With r²SCAN+DMFT at 600 K with a fixed double counting, paramagnetic, we obtain for MoCrRh5Pt (Amm2) (double counting: fixed, bands: r2scan, kelvin: 600) a DMFT bandgap E_g in the PM phase of 0.0 eV, a long-time local moment from DMFT of 1.65 μB and a DMFT instantaneous local magnetic moment of 2.66 μB.

With r²SCAN, we obtain for Cr3Pd12In (P4/mmm) a Cr 3d PDOS per atom integrated over occupied states of 4.8, an E_F-referenced center of mass of the occupied Cr 3d partial DOS of -1.83 eV, a Pd 4d PDOS per atom integrated over occupied states of 9.3, an E_F-referenced center of mass of the occupied Pd 4d partial DOS of -2.75 eV, an In 5s PDOS per atom integrated over occupied states of 1.1 and an E_F-referenced center of mass of the occupied In 5s partial DOS of -6.02 eV.

With HSE06 with spin–orbit coupling, we obtain for p-type conduction in orthorhombic SiAs2 (Pbam) a max. power factor/τ (T = 300 K) of 6.1 ×10¹⁰ W/(m K² s), a max. power factor/τ (T = 600 K) of 15 ×10¹⁰ W/(m K² s) and a max. power factor/τ (T = 900 K) of 23 ×10¹⁰ W/(m K² s).

Calculations on rock salt CrN with r²SCAN+D3 yield a spin moment per Cr atom of 2.31 μB. Experimentally, CrN (Fm-3m) has an ordered moment of 2.4 μB (for Cr, in the orthorhombic phase below the Néel point, by neutron diffraction).